Values from experiment

composition	cell volume (measured) [Å³]
Yb2Mn2O7 (Fd-3m, Z = 8, 295 K, neutron powder diffraction)	952.2